{"formula": "Pr2Zr2O5S2", "sg": "I4/mmm, tetragonal", "xc": "r²SCAN", "largest spin moment on one atom [μB]": 1.857}
{"formula": "NiSi2P3", "sg": "Imm2, orthorhombic", "xc": "r²SCAN", "lattice constant a [Å]": 3.503, "lattice constant b [Å]": 11.07, "lattice constant c [Å]": 5.285, "density [g/cm³]": 3.366, "mean distance to the nearest neighbour [Å]": 2.207, "shortest distance from Si to its first shell of neighbours [Å]": 2.246, "observed": "a = 3.505, b = 11.071, c = 5.307 Å (X-ray diffraction, on the paper's own axes)"}
{"formula": "Tl2HgSnSe4(110) slab", "sg": "I-42m, tetragonal", "case": "outermost layer a half-occupied layer of Tl, subsurface Se", "xc": "r2SCAN+rVV10", "calculated gap at face [eV]": 0.81}
{"formula": "β-Ga2O3", "sg": "C2/m, monoclinic", "case": "Hf–Zn defect pair (HfGa–ZnGa)", "xc": "r²SCAN", "binding energy (positive if they attract) (Hf_Ga(+1) + Zn_Ga(0) → Hf_Ga–Zn_Ga(+1)) [eV]": 0.14, "binding energy (positive if they attract) (Hf_Ga(+1) + Zn_Ga(-1) → Hf_Ga–Zn_Ga(0)) [eV]": 0.56}
{"formula": "Mg4FeO5", "sg": "P-1, triclinic", "xc": "r2SCAN+U", "nearest neighbours (Fe–O) [Å]": 2.09, "nearest neighbours (Mg–O) [Å]": 2.09}
{"formula": "hexagonal HfRuP", "xc": "r²SCAN", "plasma frequency [eV]": 2.99, "rms Fermi velocity [×10⁵ m/s]": 2.61, "resistivity times mean free path [×10⁻¹⁶ Ω m²]": 16.2, "lowest plasma frequency [eV]": 1.95, "highest plasma frequency [eV]": 4.37, "resistivity times mean free path along best axis [×10⁻¹⁶ Ω m²]": 7.89}
{"formula": "SrSc3Zn2", "sg": "P4/mmm, tetragonal", "xc": "LDA (VWN)", "density of states within about 0.2 eV of the Fermi level [states/eV per atom]": 1.448}
{"formula": "RbCo5S8", "sg": "C2/m, monoclinic", "xc": "r²SCAN", "formation energy [eV/atom]": -0.60}
{"formula": "CaYAlO4", "sg": "I4mm, tetragonal", "xc": "r²SCAN", "shear modulus [GPa]": 116, "Young's modulus [GPa]": 287, "Poisson ratio": 0.23, "density [g/cm³]": 4.67, "hydrostatic bulk modulus [GPa]": 180, "universal anisotropy index": 0.07}
{"formula": "ZnO", "sg": "F-43m, cubic", "case": "substitutional N impurity at the O site (NO)", "xc": "HSE06", "transition level above valence band (+1/0) [eV]": 0.22, "transition level below conduction band (+1/0) [eV]": 2.18, "transition level above valence band (0/-1) [eV]": 1.49, "transition level below conduction band (0/-1) [eV]": 0.91, "observed": "ZnO (P63mc): defect level above the valence band = 180 meV (for N, acceptor, photoluminescence), defect level above the valence band = 1.45 eV (single crystal, for N, deep acceptor, N on O site, charge transition level, excitation photoluminescence)"}
{"formula": "Ni2AsSe3", "sg": "P-3m1, trigonal", "xc": "r2SCAN+rVV10", "width of hyperbolic range [eV]": 0.00, "mean interband ε2 from 800 to 2500 nm": 45}
{"formula": "TiMoN2", "sg": "P6_3/mmc, hexagonal", "case": "temperature: 300", "xc": "Boltzmann equation in r2SCAN", "mean width of the phonons, as a share of their frequency, at 300 K by the Boltzmann equation in r2SCAN [%]": 2.90, "share of the lattice thermal conductivity that is tunnelling between modes at 300 K by the Boltzmann equation in r2SCAN [%]": 4.00}
{"formula": "NaMg6InS8", "sg": "Fm-3m, cubic", "xc": "HSE06", "calculated band gap [eV]": 3.18}
{"formula": "Li4MgN3H3", "sg": "Imm2", "xc": "r2SCAN shifted to the HSE06 gap", "onset of direct absorption at 1 per μm [eV]": 4.10, "calculated onset above band gap [eV]": 0.04, "onset of direct absorption at 10 per μm [eV]": 5.23, "direct absorption at 589 nm [per μm]": 0.00, "efficiency of an ideal solar cell 0.5 μm thick by direct absorption [%]": 0.0}
{"formula": "alpha-Al2O3", "sg": "R-3c", "case": "N on O's site next to interstitial H", "xc": "HSE06", "remark": "N_O–H_i(+4) may not be converged; the host may rearrange around N_O–H_i(+4); shallow levels aren't counted", "highest stable charge [e]": 4}
{"formula": "SrCaMgBi2", "sg": "Cmc21", "xc": "r²SCAN", "remark": "signs depend on the cell's orientation", "second-harmonic coefficient (d33) [pm/V]": -37.6, "second-harmonic coefficient (d31) [pm/V]": -25.8, "second-harmonic coefficient (d32) [pm/V]": 20.4}